Computed values

PBEsol+DMFT at 600 K with a fixed double counting gives VCrC (space group P2$_{1}$2$_{1}$2) a minimum of the magnetic-ion character at the VBM and at the CBM (DMFT, 0 if gapless or if the gap is set by a wide band) of 0.00 % and an electronic heat capacity coefficient by DMFT of 5.58 mJ/(mol K²). r²SCAN gives HfCuGe$_{2}$ (space group P4/nmm) an entropy of lattice vibrations at 50 K of 12.0 J/(mol K), an entropy of lattice vibrations at 100 K of 45.2 J/(mol K), an entropy of lattice vibrations at 200 K of 100.4 J/(mol K), an entropy of lattice vibrations at 298 K of 137.2 J/(mol K), an entropy of lattice vibrations at 600 K of 205.2 J/(mol K) and an entropy of lattice vibrations at 1000 K of 255.6 J/(mol K). r²SCAN predicts that Sc5Cu4Au (space group P4/mmm) has a formation energy relative to the convex hull of 10 meV atom⁻¹, an E$_{coh}$ of 4.30 eV per atom, a density of states at the Fermi level of 0.62 per eV per atom, a Sommerfeld constant without mass enhancement of 14.6 mJ/(mol K²), a ρ of 6.43 g cm⁻³ and a ΔE$_{f}$ with SOC of -0.394 eV per atom. PBEsol+DMFT gives TiMoN (space group P4/nmm) a Sommerfeld constant of 3.783 mJ/(mol K²). r2SCAN+rVV10 predicts that a-Zn$_{0.58}$Ga$_{0.22}$W$_{0.2}$O$_{1.51}$ (remark: a learned potential made the glass) has a lattice vibrational entropy at 300 K of 2.72 k_B per atom and a zero-point vibrational energy of 66.0 meV atom⁻¹. r²SCAN gives MgPd$_{6}$Au$_{8}$ (space group R$\bar{3}$) a formation energy relative to the convex hull of 92 meV atom⁻¹, an E$_{coh}$ of 3.72 eV per atom, a density of states at the Fermi level of 0.28 per eV per atom, a Sommerfeld constant without mass enhancement of 10.1 mJ/(mol K²), a ρ of 14.82 g cm⁻³ and a ΔE$_{f}$ with SOC of -0.141 eV per atom. r²SCAN predicts that ordered Zr$_{0.125}$Ti$_{0.875}$N (space group Fm$\bar{3}$m) has a C$_{V}$ at 50 K of 2.4 J/(mol K), a C$_{V}$ at 100 K of 12.0 J/(mol K), a C$_{V}$ at 200 K of 28.4 J/(mol K), a C$_{V}$ at 298 K of 37.2 J/(mol K), a C$_{V}$ at 600 K of 46.0 J/(mol K) and a C$_{V}$ at 1000 K of 48.4 J/(mol K). r²SCAN predicts that Sc$_{3}$Rh$_{3}$Ge$_{2}$Si (space group P$\bar{6}$2m) has a formation energy relative to the convex hull of 0.0 meV atom⁻¹, an E$_{coh}$ of 5.66 eV per atom, a density of states at the Fermi level of 0.33 per eV per atom, a Sommerfeld constant without mass enhancement of 7.02 mJ/(mol K²) and a ρ of 7.08 g cm⁻³. r²SCAN gives HfZrCo (space group Ima2) a formation energy relative to the convex hull of 90 meV atom⁻¹, an E$_{coh}$ of 5.78 eV per atom, a density of states at the Fermi level of 0.76 per eV per atom, a Sommerfeld constant without mass enhancement of 5.37 mJ/(mol K²), a ρ of 9.95 g cm⁻³ and a ΔE$_{f}$ with SOC of -0.191 eV per atom. r²SCAN gives hexagonal potassium hexafluorogermanate (K2GeF6) (space group P6$_{3}$mc) an entropy of lattice vibrations at 50 K of 30.6 J/(mol K), an entropy of lattice vibrations at 100 K of 86.4 J/(mol K), an entropy of lattice vibrations at 200 K of 179.1 J/(mol K), an entropy of lattice vibrations at 298 K of 249.3 J/(mol K), an entropy of lattice vibrations at 600 K of 391.5 J/(mol K) and an entropy of lattice vibrations at 1000 K of 502.2 J/(mol K). PBEsol+DMFT predicts that SrNi$_{2}$Si$_{2}$ (space group I4/mmm) has a Sommerfeld constant of 7.775 mJ/(mol K²). r²SCAN predicts that Yb$_{2}$Ru$_{3}$Ga$_{10}$ (space group P4/mbm) has a formation energy relative to the convex hull of 14 meV atom⁻¹, an E$_{coh}$ of 3.94 eV per atom, a density of states at the Fermi level of 0.71 per eV per atom, a Sommerfeld constant without mass enhancement of 25.2 mJ/(mol K²), a ρ of 9.05 g cm⁻³ and a ΔE$_{f}$ with SOC of -0.527 eV per atom. r²SCAN predicts that MnIr3 (space group Pm-3m) has a formation energy relative to the convex hull of 29 meV atom⁻¹, an E$_{coh}$ of 6.37 eV per atom, a density of states at the Fermi level of 0.95 per eV per atom, a Sommerfeld constant without mass enhancement of 8.96 mJ/(mol K²), a ρ of 18.83 g cm⁻³ and a ΔE$_{f}$ with SOC of -0.235 eV per atom. r2SCAN with the coupling to phonons predicts that La$_{7}$Pd$_{3}$ (space group P6$_{3}$mc) has a Sommerfeld coefficient γ (r2SCAN, SOC-corrected where applicable) of 39.87 mJ/(mol K²). When it is measured, the Sommerfeld coefficient is 50.2 mJ/(mol K²) (above 1.45 K, from the normal-state heat capacity, on a polycrystal). PBEsol gives Ba2RhTaO6 (space group Fm-3m) a frequency of the lowest Γ-point optical mode (negative values denote imaginary frequencies) of 121.8 cm-1, an average linear thermal expansion coefficient at 300 K of 7.222 10⁻⁶/K, a mean Gruneisen parameter ⟨γ⟩ (300 K) of 1.558, a heat capacity at 300 K under constant pressure of 202.1 J/(mol K), an absolute entropy at 298.15 K of 223.2 J/(mol K) and a birefringence Δn (n$_{e}$ − n$_{o}$) of 0.000. r²SCAN predicts that Ru$_{2}$O$_{5}$ (space group C2/c) has a formation energy relative to the convex hull of 0.0 meV atom⁻¹, an E$_{coh}$ of 4.86 eV per atom, a density of states at the Fermi level of 0.05 per eV per atom, a Sommerfeld constant without mass enhancement of 0.91 mJ/(mol K²) and a ρ of 6.33 g cm⁻³. harmonic phonons in HSE06 (as a correction to r2SCAN's) predicts that pyrite-type SiN$_{2}$ has a high-to-low edge ratio of the lowest-lying vibrational band gap with the HSE06 hybrid functional (1 for a gapless spectrum) of 1.15, a HSE06 zero-point energy of 127.6 meV atom⁻¹, a vibrational entropy at 298 K (HSE06) of 16.8 J/(mol K) and a HSE06 harmonic constant-volume heat capacity C$_{V}$ at 298 K of 33.9 J/(mol K). r2SCAN+rVV10 predicts that Th$_{2}$OsBr$_{2}$ (space group R$\bar{3}$m) has a formation energy relative to the convex hull of 0.0 meV atom⁻¹, an E$_{coh}$ of 6.10 eV per atom, a density of states at the Fermi level of 0.23 per eV per atom, a Sommerfeld constant without mass enhancement of 2.70 mJ/(mol K²), a ρ of 9.01 g cm⁻³ and a ΔE$_{f}$ with SOC of -1.229 eV per atom. PBEsol+DMFT gives Fe$_{3}$Pt$_{4}$Si (space group I4/mmm) (at the lattice parameters of Fe$_{3}$Co$_{4}$Si) a Sommerfeld constant of 134.00 mJ/(mol K²). r2SCAN+U predicts that WO(PO$_{4}$) (space group P2$_{1}$2$_{1}$2$_{1}$) has an entropy of lattice vibrations at 50 K of 9.8 J/(mol K), an entropy of lattice vibrations at 100 K of 31.5 J/(mol K), an entropy of lattice vibrations at 200 K of 78.4 J/(mol K), an entropy of lattice vibrations at 298 K of 119.7 J/(mol K), an entropy of lattice vibrations at 600 K of 213.5 J/(mol K) and an entropy of lattice vibrations at 1000 K of 294.7 J/(mol K). r²SCAN predicts that CrPt$_{2}$Cu (space group I4/mmm) has a formation energy relative to the convex hull of 0.0 meV atom⁻¹, an E$_{coh}$ of 5.03 eV per atom, a density of states at the Fermi level of 0.38 per eV per atom, a Sommerfeld constant without mass enhancement of 3.60 mJ/(mol K²), a ρ of 15.07 g cm⁻³ and a ΔE$_{f}$ with SOC of -0.326 eV per atom. PBEsol+DMFT gives CrRhNi2 (space group I-4m2) a Sommerfeld constant of 26.656 mJ/(mol K²). r2SCAN, quasi-harmonic to first order, at constant pressure, with the electrons' part, if any gives NaBiTi2O6 (space group R3) a C$_{p}$(300 K) from r2SCAN of 200 J/(mol K). r²SCAN predicts that Ni$_{3}$GaAl$_{2}$ (space group P4/mmm) has a formation energy relative to the convex hull of 10 meV atom⁻¹, an E$_{coh}$ of 4.57 eV per atom, a density of states at the Fermi level of 0.41 per eV per atom, a Sommerfeld constant without mass enhancement of 5.76 mJ/(mol K²) and a ρ of 7.04 g cm⁻³. PBEsol+DMFT predicts that the (0001) facet of Ti$_{3}$In$_{2}$ (space group R$\bar{3}$m) (film 9.8 angstroms in thickness) has a Sommerfeld constant of 11.730 mJ/(mol K²). r²SCAN predicts that Ca$_{2}$Cu$_{3}$AgAl$_{4}$ (space group P$\bar{4}$m2) has a formation energy relative to the convex hull of 86 meV atom⁻¹, an E$_{coh}$ of 3.57 eV per atom, a density of states at the Fermi level of 0.48 per eV per atom, a Sommerfeld constant without mass enhancement of 11.3 mJ/(mol K²) and a ρ of 4.39 g cm⁻³. r²SCAN gives Ce2BiON (space group I-4m2) a formation energy relative to the convex hull of 0.0 meV atom⁻¹, an E$_{coh}$ of 5.75 eV per atom, a density of states at the Fermi level of 0.45 per eV per atom, a Sommerfeld constant without mass enhancement of 5.30 mJ/(mol K²), a ρ of 8.09 g cm⁻³ and a ΔE$_{f}$ with SOC of -2.194 eV per atom. r²SCAN gives NiPt3B2 (space group C2/m) a formation energy relative to the convex hull of 11 meV atom⁻¹, an E$_{coh}$ of 5.96 eV per atom, a density of states at the Fermi level of 0.28 per eV per atom, a Sommerfeld constant without mass enhancement of 4.02 mJ/(mol K²), a ρ of 15.24 g cm⁻³ and a ΔE$_{f}$ with SOC of -0.258 eV per atom. r²SCAN gives Pd$_{2}$RhAl$_{3}$ (space group P$\bar{3}$m1) an average linear thermal expansion coefficient at 300 K of 11.63 10⁻⁶/K, a mean Gruneisen parameter ⟨γ⟩ (300 K) of 2.329, a heat capacity at 300 K under constant pressure of 142.62 J/(mol K) and an absolute entropy at 298.15 K of 186.72 J/(mol K). PET-MAD, harmonic, on a structure that the potential relaxed and DFT didn't gives Sc2S5 (space group Imm2) an edge ratio ν$_{high}$/ν$_{low}$ of the lowest-lying vibrational band gap predicted by an ML potential (1 for a gapless spectrum) of 1.15, a zero-point vibrational energy (ZPVE) from a machine-learning interatomic potential of 41.3 meV atom⁻¹ and a MLIP vibrational entropy S$_{vib}$ at 298 K of 191.1 J/(mol K). PBEsol+DMFT gives SrFeRhAs$_{2}$ (space group F222) (ordered variant in F222) a Sommerfeld constant of 7.130 mJ/(mol K²). r²SCAN gives NiAs-type magnesium selenide (MgSe) an absolute entropy at 298.15 K of 63.50 J/(mol K). Experiment gives MgSe (phase not stated) a standard entropy of 62.8 J/(mol K) (298 K).